Crystal; Space group; System; experimental value; Theory; Remark; Result
RhPt2Se6; C2/m; -; -; r2SCAN+rVV10; -; "5d-projected local density of states at the Fermi level per eV per platinum atom 0.076; 4d-projected local density of states at the Fermi level per eV per rhodium atom 0.25; 4p-projected local density of states at the Fermi level per eV per selenium atom 0.22"
R-3m Sb2Te3(0001) on R-3 Zn2SiO4(21-31); -; -; -; r2SCAN+rVV10; -; "work of separation per unit area 0.440 J m⁻²; shortest interatomic distance across the interface 2.66 angstrom; interface dipole -1.12 eV"
Ca3Na2Si6O16; P-1; point defect Al_Si, 2i, frac. coords. 0.11 0.9 0.86, growth conditions minimizing the defect's E_form; -; r2SCAN with HSE06 band edges; further charges may be stable; E_form (EF at midgap) 0.82 eV
IrTiP; F-43m; at 2 GPa; -; vdW-DF-cx; -; theoretical Eg^dir 1.561 eV
C12H12CdN4O5S; P-1; -; -; r2SCAN+rVV10; -; "dE_g/dP -100 meV/GPa; theoretical hydrostatic deformation potential of the gap (dE_g/dlnV) 1.40 eV; theoretical slope of the minimum direct gap vs. ln(V/V0) 1.40 eV; bulk modulus (K) 14.0 GPa"
Pb2NaIO6(1 0 0); P2_1/c; -; -; band alignment in G0W0 (on r2SCAN's bands); -; "surface ionisation potential of the most stable crystal face from one-shot GW 6.13 eV; EA (G0W0, most stable surface) 1.23 eV"
SnCdO3; R-3c; -; -; r²SCAN; -; formation enthalpy -1.6 eV per atom
Al2InSc2N5; C2/m; ε_biax = +2% in the (001) plane; -; r²SCAN; -; "lowest q = 0 optical phonon frequency ν_opt (minus sign if imaginary) -99.27 cm-1; average high-frequency dielectric constant 7.124; n∞ (orientational average) 2.669"
Ti3Bi4O12; Pc; -; electric polarisation = 50 μC/cm² (on a single crystal); r²SCAN; -; "Ps 62.4 μC/cm²; ferroelectric switching barrier (upper bound) 15.8 meV atom⁻¹; polar well depth ΔE per atom (upper bound) 6.2 meV atom⁻¹; ideal polarisation reversal field (upper limit) 12.2 MV/cm; nonpolar reference energy per atom above the polar state 6.2 meV atom⁻¹"
BiSnCoLa4(0 0 1); Cmcm; top layer half a layer of La, then La2CoSnBi; -; r²SCAN; -; shift of the outer La atoms toward the vacuum, relative to the slab midplane -0.21 angstrom
GaAuTi; P-6m2; -; -; AM05; -; formation enthalpy -0.5 eV per atom
AlNiTa; Amm2; -; -; r²SCAN; -; "D(EF) with spin-orbit interaction 0.78 per eV per atom; spin-orbit-corrected cohesive energy E_coh 5.68 eV per atom"